First-principles data

triclinic CuCoAs$_2$O$_7$ (P1) by r2SCAN+U → ratio of bulk modulus to shear modulus 2.35, P-wave velocity V$_P$ 5.92 km s⁻¹, S-wave velocity V$_S$ 3.09 km s⁻¹, average speed of sound 3.46 km s⁻¹, Debye characteristic temperature 449 K, lower limit of lattice thermal conductivity 1.3 W/mK
hexagonal-diamond Ge (P63/mmc), +2% uniaxial strain along [1-100] by MACE-MPA-0 (machine-learned potential) (remark: without LO-TO splitting) → highest phonon wavenumber at q = 0 (without LO–TO splitting) 272 cm^-1 [experimental value: unstrained Ge (4-layer polytype, P63/mmc): highest zone-centre phonon = 299 cm⁻¹ (powder, Raman)]
tetragonal Sr$_2$RhAg (P4/mmm) by DFT (r2SCAN) → distance between the nearest strontium and rhodium atoms 3.13 Å, distance between the nearest strontium and silver atoms 3.37 Å
tetragonal Li₂TlAsSe₄ (I4̄2m, #121) by hybrid DFT (HSE06) → mass per unit volume 4.876 g/cm3, average nearest-neighbor distance 2.525 Å, a-axis lattice constant 6.949 Å, lattice constant c 8.590 Å, average Se-site bond length (first coordination sphere) 2.324 Å
Na3LiSn2O6 (P1) by MS0 → CBM effective mass 0.41 m_0
trigonal CeZnSiH (P3m1) by DFT (r2SCAN) → magnetization 0.18 T, spin polarization at E$_F$ 97 %
cubic Fr$_2$YInBr$_6$ (Fm$\bar{3}$m) by r2SCAN+rVV10 → energy above the hull (EAH) 34 meV/atom, mass per unit volume 4.65 g/cm3, ΔE$_f$ with SOC -1.819 eV/atom
tetragonal Ta$_4$NbMn (P4/mmm) by DFT (r2SCAN) → ε$_2$^inter(3 eV) 19, ε$_2$^inter(5 eV) 15
tetragonal Zr$_6$ZnIn (P4/mmm) by DFT (r2SCAN) → principal EFG component V$_{zz}$ at the Zn site -0.25 ×10²¹ V/m², η of the EFG at Zn 0.00, size of the Zn NMR quadrupolar coupling C$_Q$ 0.730 MHz, position of the highest-frequency peak in the zinc NQR spectrum 0.219 MHz, principal EFG component V$_{zz}$ at the In site 0.59 ×10²¹ V/m², η of the EFG at In 0.00
C16H6AuCuF10N2 (P1) by r2SCAN+rVV10 → DOS effective mass m$_d$* of the conduction band 1.4 m_0, effective conduction band density of states (300 K) 4.1e+19 per cm³, spacing of the two lowest CBs 0.58 eV, m$_h$ 2.1 m_0, density of states effective mass of holes 6.3 m_0, effective density of states in the valence band at room temperature 3.9e+20 per cm³
LaNd3Al4O12 (R32) by DFT (r2SCAN) → distance between the nearest aluminum and oxygen atoms 1.90 Å, distance between the nearest neodymium and oxygen atoms 2.42 Å, distance between the nearest lanthanum and oxygen atoms 2.46 Å
tetragonal FeCo$_8$ (I4/mmm) by DFT (r2SCAN) → ΔE$_f$ -0.01 eV/atom